Computed values

Within vdW-DF2, a (100) slab of Cr2MnZnF8 (space group C2/m) (thickness t = 10.2 Å) (remark: not the ground state) is found to have a calculated energy gap of 0.0 eV.

Within HSE, Cu2SiO3 (space group Cmc2_1) is found to have a calculated energy gap of 3.0 eV.

A (100) slab of HfSeTe (space group F-43m) (thickness t = 9.7 Å) was studied in HISS, where its calculated energy gap equals 0.6 eV.

SrAl2Cm2O7 (space group I4/mmm) was studied in HSE, where its calculated energy gap equals 4.7 eV.

Within r²SCAN, Hf2Ni2Si3 (space group Cmcm) is found to have a calculated energy gap of 0.0 eV.

CaMg3Se4 (space group Cm) was studied in HSE12s, where its calculated energy gap equals 3.6 eV.

Within r²SCAN+D3(BJ), C18H12Br4 (space group P-1) is found to have a calculated energy gap of 1.5 eV.

CuTiS2 (space group P6_3/mmc) was studied in r²SCAN+rVV10, where its calculated energy gap equals 0.0 eV.

AgCNS (space group Pnnm) (+0.75% (001) biaxial strain) was studied in HSE, where its calculated energy gap equals 3.4 eV. Experimentally, AgCNS (C2/c) has a band gap of 3.4 eV (powder, nanostructure, diffuse reflectance).

Within HSE, K3SnSe3 (space group P2_1/c) is found to have a calculated energy gap of 2.5 eV.

RbLiHgF6 (space group P312) was studied in r²SCAN, where its calculated energy gap equals 1.1 eV.

Within PBEsol0, La3Cu3Bi4 (space group I-43d) is found to have a calculated energy gap of 1.1 eV.

Within HSE, NaCu2NpCl8 (space group P-1) is found to have a calculated energy gap of 0.9 eV.

CuGaTe2 (space group Pm) was studied in rev-vdW-DF2, where its calculated energy gap equals 0.0 eV. Measurements on CuGaTe2 (I-42d) find a band gap of 1.24 eV (at about 300 K).

Within r²SCAN, Sr3CdPtO6 (space group R-3c) is found to have a calculated energy gap of 2.7 eV.

HgZn3S4 (space group P3m1) (+1% (0001) biaxial strain) was studied in r²SCAN, where its calculated energy gap equals 1.3 eV.

NiZn2 (space group Pnma) was studied in r²SCAN, where its calculated energy gap equals 0.0 eV.

Within HSE06+SOC, Rb2WBr6 (space group Fm-3m) is found to have a calculated energy gap of 0.0 eV.

Within HSE, TiTa5Ge3 (space group R3) (+1.6% (0001) biaxial strain) is found to have a calculated energy gap of 0.0 eV.

Within r²SCAN, HfPd5Zn (space group P4/mmm) is found to have a calculated energy gap of 0.0 eV.

SnGe3S4 (space group Pm) (+1.2% (001) biaxial strain) was studied in HSE, where its calculated energy gap equals 1.7 eV. As measured, Ge0.75Sn0.25S (Pnma) has a band gap of 1.4 eV (nanostructure, diffuse reflectance).

Within HSE, ZnIn2Te2Se2 (space group C2) is found to have a calculated energy gap of 1.5 eV.

Within an optimally tuned hybrid with spin-orbit coupling, Mg5Te4S (space group I-4m2) is found to have a calculated energy gap of 3.7 eV.

Within DD-PBE0, 3R-WS2 (space group R3m) is found to have a calculated energy gap of 1.4 eV. As measured, it has an optical gap of 2.07 eV (3R).

Sb2O2(SeO4) (space group C2/c) was studied in HSE, where its calculated energy gap equals 3.9 eV.

Within GGA-PBEsol, LaCuBN (space group P4/nmm) is found to have a calculated energy gap of 0.0 eV.

NbCr2Si (space group Ama2) was studied in HISS, where its calculated energy gap equals 0.0 eV.

Within r²SCAN, a (001) slab of Al2V2O7 (space group C2/c) (thickness t = 14.5 Å) (remark: doubtful: the gap is so narrow that the bands may be crossed or inverted) is found to have a calculated energy gap of 0.0 eV.

Within HSE, BiNbO4 (space group Cmc2_1) is found to have a calculated energy gap of 3.7 eV. Measurements on BiNbO4 (phase not stated) find a band gap of 3.5 eV.

Within r²SCAN+rVV10, RbHgNpTe3 (space group Cmcm) is found to have a calculated energy gap of 0.5 eV.

hexagonal ZnS (+2.25% shear deformation between [1-100] and [0001]) was studied in LDA, where its calculated energy gap equals 2.1 eV. Experimentally, unstrained ZnS (2H, P63mc) has a band gap of 3.91 eV (2 K, gap at Gamma).

ilmenite CdTiO3 (space group R-3) was studied in GGA-PBEsol, where its calculated energy gap equals 3.0 eV. In experiments on CdTiO3 (R-3), the band gap is 4.0 eV (film, 151.04 nm, UV-Vis transmission).